Simulation summary

monoclinic hafnium carbonate in P21/c, No. 14 by r2SCAN+rVV10 => volume per atom 12.2 Å^3/atom
orthorhombic LiCaSi2 in Pnma, No. 62 by DFT-r2SCAN => volume per atom 20.1 Å^3/atom [experimental value: volume 20.26 Å³/atom (diffraction)]
orthorhombic Cu2SiS3 in Imm2, No. 44, n-type carriers by HSE06+SOC => 900 K Seebeck coefficient when doped to 1e+18 carriers per cubic centimeter -633 μV K⁻¹, 900 K Seebeck coefficient when doped to 1e+19 carriers per cubic centimeter -456 μV K⁻¹, 900 K Seebeck coefficient when doped to 1e+20 carriers per cubic centimeter -263 μV K⁻¹, 900 K Seebeck coefficient when doped to 1e+21 carriers per cubic centimeter -101 μV K⁻¹
orthorhombic Nb3SnH2 in Ama2, No. 40 by DFT-r2SCAN => NN Nb–H separation 1.93 Å, NN Nb–Sn separation 3.00 Å